DFT results

Zr₅AgIn₃ (space group P6₃/mcm, hexagonal) | r2SCAN | electrons per atom (filled shells, Zr 4d): 3.1 | band centre from the Fermi level (filled shells, Zr 4d): -1.31 eV | electrons per atom (filled shells, Ag 4d): 9.8 | band centre from the Fermi level (filled shells, Ag 4d): -4.82 eV | electrons per atom (filled shells, In 5s): 1.2 | band centre from the Fermi level (filled shells, In 5s): -5.79 eV
ScMn₃Si₂ (space group P6/mmm, hexagonal) | r2SCAN | field gradient Vzz (Sc): -0.25 ×10²¹ V/m² | field gradient's asymmetry (Sc): 0.59 | quadrupole coupling size (Sc): 1.35 MHz | highest NQR line (Sc): 0.279 MHz | field gradient Vzz (Mn): -4.37 ×10²¹ V/m² | field gradient's asymmetry (Mn): 0.71
CoSb2-type IrN₂, holes | r2SCAN + spin-orbit coupling (remark: The undoped crystal's own electrons and holes change the coefficient by 10 μV/K or more up to 10¹⁹ per cm³ at 600 K and up to 10²⁰ at 900 K, and the second set's often at heavier doping and lower temperature too. Those values hang on the gap, and on giving electrons and holes the same relaxation time. r2SCAN usually makes a gap too narrow. HSE06 gives these bands a gap of 1.10 eV) | Seebeck coefficient at 600 K (doping 1e+18 per cm³): 323 μV/K | Seebeck coefficient at 600 K (doping 1e+19 per cm³): 421 μV/K | Seebeck coefficient at 600 K (doping 1e+20 per cm³): 268 μV/K | Seebeck coefficient at 600 K (doping 1e+21 per cm³): 117 μV/K
amorphous Si₀.₂₇Al₀.₂₁Te₀.₅₂O₁.₈₉₅ | r2SCAN+rVV10 (remark: a learned potential made the glass) | Cahill-Pohl minimum thermal conductivity at 300 K: 0.71 W/(m K) | Cahill-Pohl minimum thermal conductivity at high temperature: 0.75 W/(m K) | longitudinal speed of sound: 3.79 km/s | transverse speed of sound: 2.22 km/s
P63/mmc Re(10-11) on P63mc ZnO(11-20) | r2SCAN+rVV10 with HSE06 band edges (remark: this method failed a lab check: a barrier's change between two metals on one substrate) | electron barrier: 0.0283 eV | hole barrier: 2.49 eV
Cu2TiSn (space group P63/mmc) | r2SCAN | interband ε2 (3 eV): 13 | interband ε2 (5 eV): 12
C₁₆H₉NO₂S (space group P1̄, triclinic) | r2SCAN+rVV10 | electron effective mass: 2.30 electron masses
ordered SnAs₀.₂₅P₀.₇₅ (space group P3̄, trigonal) | r2SCAN+rVV10 | magnetic moment: 0.0 μB per atom
MoO₃ (space group P6₃, hexagonal), (101̄0) in-plane biaxial strain of -2.4% | r2SCAN+SOC | volume: 12 Å³ per atom; vs experimental value: unstrained MoO3 (Pnma): volume 12.69 Å³/atom (diffraction)
MgZnSnSe4 (space group I-4) | r2SCAN+rVV10 and r2SCAN (remark: signs depend on the cell's orientation) | piezoelectric stress coefficient (e14): 0.19 C/m² | piezoelectric stress coefficient (e15): 0.06 C/m² | piezoelectric stress coefficient (e31): 0.03 C/m² | piezoelectric stress coefficient (e36): 0.18 C/m²
Ce3Hf2ZrP6 (space group C2/m) | r2SCAN | sizes of spin moments (with spin-orbit coupling, Ce): 0.79 μB | net spin moment (with spin-orbit coupling): 2.62 μB per formula unit
LuSbO₄ (space group P2₁/c, monoclinic), nonmagnetic calculation | r2SCAN | density: 8.22 g/cm³ | cohesive energy: 5.64 eV/atom
alpha-Bi₂Ti₄O₁₁, Ti-on-Bi antisite | r2SCAN with HSE06 band edges (remark: further charges may be stable) | unpaired electrons (charge +1): 0.00 | unpaired electrons (charge 0): 1
YAlH₆ (space group R3̄m, rhombohedral) | r2SCAN | volume: 8 Å³ per atom
CsIBr₆ (space group R3̄m, rhombohedral) | LDA (VWN) | hole mass (harmonic mean over directions): 1.523 m_e
Y₃Pd₄In₂ (space group C2/m, monoclinic) | r2SCAN (remark: metallic, and in good metals electrons carry most of the heat) | bulk over shear modulus: 3.08 | longitudinal sound speed: 4.00 km/s | transverse sound speed: 1.91 km/s | mean sound speed: 2.14 km/s | Debye temperature: 229 K | minimum lattice thermal conductivity: 0.56 W/(m K)
Sr2Pt4Ga3Ge (space group P-4m2) | r2SCAN | states at the Fermi level: 0.46 per eV per atom
K₂Ca₂PAs (space group P4mm, tetragonal) | PBEsol | elastic Debye temperature: 232.5 K
SbS₂ (space group C2/m, monoclinic), (001) in-plane biaxial strain of -3% | rev-vdW-DF2 | calculated band gap: 1.0 eV
Y2RuIr3Ge4 (space group P-4m2) | r2SCAN | states at Fermi level with spin-orbit coupling: 0.42 per eV per atom
I4̄2d ZnSiAs₂(110) covered by Fm3̄m Li₂S(110) | r2SCAN+rVV10 | work of separation: 1.14 J/m² | shortest distance across: 2.28 Å | interface dipole: -1.80 eV
SnS₂, two-dimensional crystal, in-plane ε_xx = ε_yy = +3% | r2SCAN | electron affinity: 5.3 eV
ordered Mg₀.₅Zn₀.₅Se (space group I4̄2d, tetragonal), Mg vacancy, optimal growth conditions for forming the defect | r2SCAN+rVV10 with HSE06 band edges (remark: further charges may be stable) | formation energy with Fermi level in mid gap: 1.46 eV
CrMnPd₄Ga₂ (space group P4/mmm, tetragonal) | r2SCAN + spin-orbit coupling | orbital moments (spins along c, Pd): 0.002 μB | orbital moments (spins along a, Pd): 0.003 μB
CdAlAsSe (space group R3m, rhombohedral) | r2SCAN (remark: without LO-TO splitting) | highest zone-center phonon: 346 cm⁻¹
V₂O₅ (space group C2/m, monoclinic), interstitial H atom | r2SCAN+rVV10 with HSE06 band edges | unpaired electrons (charge +1): 0.00 | unpaired electrons (charge 0): 1
InOF (space group Fddd, orthorhombic), (011) slab | r2SCAN | surface energy: 0.9 J/m²
CaZn2P2 (space group P-3m1), holes | HSE06 + spin-orbit coupling | Seebeck coefficient at 900 K (doping 1e+18 per cm³): 624 μV/K | Seebeck coefficient at 900 K (doping 1e+19 per cm³): 427 μV/K | Seebeck coefficient at 900 K (doping 1e+20 per cm³): 239 μV/K | Seebeck coefficient at 900 K (doping 1e+21 per cm³): 88 μV/K
I4mm Pb₂ZrTiO₆(110) [perovskite (100)] covered by Pm3̄m NdZn(100) | r2SCAN+rVV10 (remark: this method failed a lab check: work of separation) | work of separation: 2.30 J/m²
Mn₂Co₂₁B₆ (space group Fm3̄m, cubic), temperature: 300 K | r2SCAN | frequency below which heat is carried in 100 nm grains (50%): 75 cm-1 | frequency below which heat is carried in 100 nm grains (90%): 194 cm-1
Rb2Ag2GeSe4 (space group Fddd) | r2SCAN + spin-orbit coupling | valence spin splitting: 0.00 meV | valence spin splitting coefficient α: 0.00 eV Å | conduction spin splitting: 0.00 meV | conduction spin splitting coefficient α: 0.00 eV Å
Sr₂MnUS₅ (space group Cmc2₁, orthorhombic) | r2SCAN | mean Bader charge (Sr): 1.56 e | mean Bader charge (Mn): 1.18 e | mean Bader charge (U): 2.08 e | mean Bader charge (S): -1.28 e